Computed values

## CoMgGe (P4/nmm), ε_biax = +0.75% in the (001) plane
DFT-HSE06 results
volume: 15 Å³/atom

## MoTe2 (P21/m)
r²SCAN+D4 results
volume: 26 Å³/atom
measured: MoTe2 (P63/mmc): volume 24.96 Å³/atom (diffraction)

## Sc2AsSe (P4/mmm)
rev-vdW-DF2 results
volume: 20 Å³/atom

## AlHo3C3 (P3m1)
r²SCAN+D4 results
volume: 18 Å³/atom

## CaHgF4 (P4/mmm)
SevenNet-0 (machine-learned potential) results
volume: 15 Å³/atom

## Sn4Mn4YGd2 (Immm)
DFT-PBEsol results
remark: not the ground state
volume: 21 Å³/atom

## Sn5Mg (P-62m)
TM results
volume: 25 Å³/atom

## FeLa2MgO6 (C2/m), external pressure of 6 GPa
DFT-PBEsol results
volume: 11 Å³/atom

## Cu4PdHf (F-43m)
SOGGA11 results
volume: 14 Å³/atom

## Hf2GaO4 (Cm)
DFT-r2SCAN results
volume: 14 Å³/atom

## GaB (R3m)
DFT (LDA) results
volume: 12 Å³/atom

## Ga3SiCN3 (P3m1), without spin polarization
HSE06+D3 results
volume: 11 Å³/atom

## CuHfSc2 (P4/mmm)
HSE12s+SOC results
volume: 21 Å³/atom

## MnBiSr2S5 (Cmc21)
DFT-r2SCAN results
volume: 25 Å³/atom

## Tc2VGe (Fm-3m)
DFT-r2SCAN results
volume: 14 Å³/atom

## Hf2Se4IBr3 (P1)
HSE06+D3(BJ) results
volume: 27 Å³/atom